Formula, Symmetry, Case, Theory, Cell volume per atom [Å³/atom], experiment
SrCaMg4In2O2, P4/mmm, 2 + 2 superlattice, DFT-PBEsol, 19.3, -
Pd6In3Ga, "P2_1/m, no. 11", -, DFT-r2SCAN, 16.4, -
La3Se4, "I-43d, no. 220", -, r2SCAN0, 26.8, volume 26.56 Å³/atom (diffraction)
MgZn, "Cmmm, no. 65", -, DFT-r2SCAN, 17.4, -
In3Sc2N5, "C2/m, no. 12", uniaxial strain ∥ [001]: +3%, DFT-PBEsol, 12.3, -
Sr2P, "R-3m, no. 166", -, DFT-r2SCAN, 41.6, -
In3SnO6, "R-3, no. 148", -, DFT-r2SCAN, 13.5, -
Ba2MoN3, "Cmce, no. 64", -, DFT-r2SCAN, 19.7, -
W3Pd, "Pm-3n, no. 223", -, DFT-PBEsol, 15.4, -
Sc3Al5O12, "Ia-3d, no. 230", -, DFT-r2SCAN, 9.9, -
Mn12Ge5, R32, -, DFT-r2SCAN, 14.7, -
Mn2CoPt8, "C2/m, no. 12", -, DFT-r2SCAN, 14.8, -